Calculated properties

Within PBEsol, 3R-silver indium oxide (AgInO2) is found to have a wavenumber of the lowest-lying optical phonon at the Brillouin zone centre (negative if imaginary) of 82.84 cm-1, an orientation-averaged linear thermal expansion coefficient αL(300 K) of 6.927 ppm/°C, an in-plane (⊥ c) coefficient of linear thermal expansion at room temperature of 8.619 ppm/°C, an αc at room temperature of 3.543 ppm/°C, a Grüneisen coefficient at a temperature of 300 K of 1.052 and a constant-pressure heat capacity at room temperature of 83.16 J/(mol K). Within PBEsol, quasi-harmonic to first order, at constant pressure, with the electrons' part, if any, rhombohedral Al4ZrN5 (R3m, rhombohedral) is found to have a constant-pressure heat capacity at room temperature calculated with PBEsol of 163 J/(mol K). BaCd2Pb2 (I4/mmm) (element: Ba) was studied in a learned potential, harmonic, on a structure that the potential relaxed and DFT didn't, where its MLIP ratio of the top to the bottom of the first phonon gap (1 if gapless) equals 1.5, its zero-point vibrational energy (ZPVE) from a machine-learning interatomic potential equals 13.9 meV atom⁻¹, its vibrational entropy at 298 K from a machine-learning potential equals 267.5 J/(mol K), its barium phonon band centre from a machine-learned interatomic potential equals 62 cm-1 and its MLIP-predicted per-axis RMS thermal displacement of Ba atoms at 298 K equals 0.139 Å. Within PBEsol, hexagonal LiTaO3 (lithium metatantalate) (P6322, hexagonal) is found to have a wavenumber of the lowest-lying optical phonon at the Brillouin zone centre (negative if imaginary) of 98.94 cm-1, an orientation-averaged linear thermal expansion coefficient αL(300 K) of 8.714 ppm/°C, an in-plane (⊥ c) coefficient of linear thermal expansion at room temperature of 9.233 ppm/°C, an αc at room temperature of 7.674 ppm/°C, a Grüneisen coefficient at a temperature of 300 K of 1.587 and a constant-pressure heat capacity at room temperature of 93.95 J/(mol K). In experiments on LiTaO3 (R3c), the linear thermal expansion coefficient is 16.1 10⁻⁶/K (single crystal, along a, 298 K, linear term of polynomial fit, 25 C reference, X-ray diffraction), the linear thermal expansion coefficient is 16.1 10⁻⁶/K (single crystal, in the basal plane, 298 K), the linear thermal expansion coefficient is 4.1 10⁻⁶/K (single crystal, along c) and the heat capacity is 102 J/(mol K) (single crystal). Within PBEsol, harmonic, tetragonal TbAu2Pb5 (P4/nmm, tetragonal) is found to have an ω_upper/ω_lower for the first phonon band gap (PBEsol, 1 if none) of 1, a PBEsol zero-point energy of 11.7 meV atom⁻¹ and a vibrational contribution to the entropy at T = 298 K from DFT-PBEsol of 459.2 J/(mol K). orthorhombic zinc germanium dinitride (ZnGeN2) (Pna21, orthorhombic) (element: Ge) was studied in a learned potential, harmonic, on a structure that the potential relaxed and DFT didn't, where its MLIP ratio of the top to the bottom of the first phonon gap (1 if gapless) equals 1.34, its zero-point vibrational energy (ZPVE) from a machine-learning interatomic potential equals 79.5 meV atom⁻¹, its vibrational entropy at 298 K from a machine-learning potential equals 65.6 J/(mol K), its germanium phonon band centre from a machine-learned interatomic potential equals 290 cm-1 and its MLIP-predicted per-axis RMS thermal displacement of Ge atoms at 298 K equals 0.053 Å. Within PET-OMAD-S (machine-learned potential), C40 tantalum disilicide (TaSi2) (P6222, hexagonal) is found to have a wavenumber of the lowest-lying optical phonon at the Brillouin zone centre (negative if imaginary) of 116.5 cm-1, an orientation-averaged linear thermal expansion coefficient αL(300 K) of 7.670 ppm/°C, a Grüneisen coefficient at a temperature of 300 K of 1.616, a constant-pressure heat capacity at room temperature of 66.33 J/(mol K) and a S(298.15 K) of 71.79 J/(mol K). Measurements on it find a linear thermal expansion coefficient of 9 10⁻⁶/K (hexagonal, 273 to 1273 K), a heat capacity of 15.624 cal/(mol K) (298 K) and a standard entropy of 75.27 J/(mol K) (298 K). rhombohedral RbLaS2 (R-3m, rhombohedral) was studied in PBEsol, where its S(298.15 K) equals 151.04 J/(mol K). CaZr3As4 (Pm-3m) (element: Zr) was studied in PBEsol, harmonic, where its ω_upper/ω_lower for the first phonon band gap (PBEsol, 1 if none) equals 1.19, its PBEsol zero-point energy equals 31.2 meV atom⁻¹, its vibrational contribution to the entropy at T = 298 K from DFT-PBEsol equals 265.6 J/(mol K), its normalized first moment of the Zr partial phonon DOS (PBEsol) equals 129 cm-1, its PBEsol average force constant of zirconium equals 101 N/m and its Zr RMS thermal displacement per Cartesian direction at 0 K from PBEsol equals 0.0406 Å. Within PET-OMAD-S (machine-learned potential), cubic ordered ZnTe0.25Se0.75 (P-43m, cubic) is found to have an orientation-averaged linear thermal expansion coefficient αL(300 K) of 7.722 ppm/°C, a Grüneisen coefficient at a temperature of 300 K of 0.814, a constant-pressure heat capacity at room temperature of 47.84 J/(mol K) and a S(298.15 K) of 75.38 J/(mol K). Within PBEsol, rhombohedral Y2MgB6 (R-3m, rhombohedral) is found to have an orientation-averaged linear thermal expansion coefficient αL(300 K) of 7.013 ppm/°C, a Grüneisen coefficient at a temperature of 300 K of 1.302, a constant-pressure heat capacity at room temperature of 160.47 J/(mol K) and a S(298.15 K) of 130.86 J/(mol K). Within PET-OMAD-S (machine-learned potential), rhombohedral NaTiS2 (sodium titanium disulfide) (R-3m, rhombohedral) is found to have a wavenumber of the lowest-lying optical phonon at the Brillouin zone centre (negative if imaginary) of 151.8 cm-1, an orientation-averaged linear thermal expansion coefficient αL(300 K) of 15.63 ppm/°C, an in-plane (⊥ c) coefficient of linear thermal expansion at room temperature of 17.58 ppm/°C, an αc at room temperature of 11.73 ppm/°C, a Grüneisen coefficient at a temperature of 300 K of 1.385 and a constant-pressure heat capacity at room temperature of 92.48 J/(mol K). YAg2Zn3 (P6/mmm) (element: Y) was studied in PET-MAD, harmonic, at constant volume, on a structure that the potential relaxed and DFT didn't, where its constant-volume heat capacity CV at 298 K (MLIP, harmonic approximation) equals 144.6 J/(mol K). Al2BSb3 (P3m1) was studied in PET-OMAD-S (machine-learned potential), where its wavenumber of the lowest-lying optical phonon at the Brillouin zone centre (negative if imaginary) equals 43.85 cm-1, its orientation-averaged linear thermal expansion coefficient αL(300 K) equals 4.115 ppm/°C, its Grüneisen coefficient at a temperature of 300 K equals 0.507, its constant-pressure heat capacity at room temperature equals 132.06 J/(mol K) and its S(298.15 K) equals 181.08 J/(mol K). Within PBEsol, harmonic, orthorhombic ThSn2 (Cmcm, orthorhombic) is found to have a vibrational contribution to the entropy at T = 298 K from DFT-PBEsol of 132.9 J/(mol K), a lowest cell-doubling zone-boundary phonon frequency from PBEsol (imaginary frequencies given as negative) of 40 cm-1, an ω_max(Γ) (PBEsol, no NAC) of 158 cm-1, a PBEsol mean phonon frequency ⟨ω⟩ of 102 cm-1, a PBEsol zero-point energy of 19.0 meV atom⁻¹ and an ω_upper/ω_lower for the first phonon band gap (PBEsol, 1 if none) of 1. Within PBEsol, rock-salt potassium hydride (KH) (remark: doubtful) is found to have an orientation-averaged linear thermal expansion coefficient αL(300 K) of 36.34 ppm/°C, a Grüneisen coefficient at a temperature of 300 K of 1.135, a constant-pressure heat capacity at room temperature of 39.18 J/(mol K) and a S(298.15 K) of 50.46 J/(mol K). In the lab, it shows a linear thermal expansion coefficient of 36 10⁻⁶/K (295 K, quoted from Handbook of Physical Quantities) and a heat capacity of 37.91 J/(mol K). trigonal Hf3PdPt2Sn3 (P3m1, trigonal) (temperature: 300) was studied in self-consistent phonons (a learned potential corrected by r2SCAN+rVV10, on DFT's structure as the potential relaxed it when warm), where its F_vib(300 K, SCPH, r2SCAN-corrected MLIP) equals -33.1 meV atom⁻¹, its vibrational entropy at room temperature from SCPH with an r2SCAN-corrected machine-learning potential equals 329.4 J/(mol K) and its temperature above which the structure is dynamically stable by SCPH with a machine-learning potential corrected to r2SCAN equals 0.0 K. NaCl-type barium monoselenide (BaSe) (at 6 GPa) was studied in PBEsol, where its Grüneisen coefficient at a temperature of 300 K equals 1.128, its constant-pressure heat capacity at room temperature equals 48.92 J/(mol K) and its S(298.15 K) equals 84.24 J/(mol K). Measurements on BaSe (cubic, Fm-3m) at ambient pressure find a standard entropy of 91 J/(mol K). hexagonal Zr5CuSb3 (P63/mcm, hexagonal) was studied in PET-MAD corrected by r2SCAN, by thermodynamic integration, where its heat of fusion by a potential corrected by DFT equals 303.3 kJ/mol, its volume change on fusion from a machine-learning potential with DFT corrections equals 9.7 % and its melting point equals 2002 K. hexagonal Ta2NbN3 (P-6m2, hexagonal) was studied in PBEsol, where its S(298.15 K) equals 96.66 J/(mol K). Within PET-OMAD-S (machine-learned potential), cubic MgSr (Pm-3m, cubic) is found to have an orientation-averaged linear thermal expansion coefficient αL(300 K) of 26.04 ppm/°C, a Grüneisen coefficient at a temperature of 300 K of 1.347, a constant-pressure heat capacity at room temperature of 50.16 J/(mol K) and a S(298.15 K) of 87.12 J/(mol K). Within PBEsol+DMFT at 600 K with a fixed double counting, thiospinel Ni2CoS4 (Fd-3m) (double counting: fixed, kelvin: 600) is found to have a spectral weight on magnetic ions normalised to the total at the poorer edge of the DMFT energy gap, assigned 0 if there is no gap or a broad band sets it of 0.0 % and an electronic heat capacity coefficient by DMFT of 11.2 mJ/(mol K²). Within r2SCAN+rVV10, harmonic, at constant volume, rhombohedral Re3SnAs6 (R-3m, rhombohedral) (element: Sn) is found to have a r2SCAN harmonic phonon heat capacity at 298 K of 232 J/(mol K). Within PET-OMAD-S (machine-learned potential), TiTaCN (P4/mmm) is found to have a S(298.15 K) of 76.08 J/(mol K).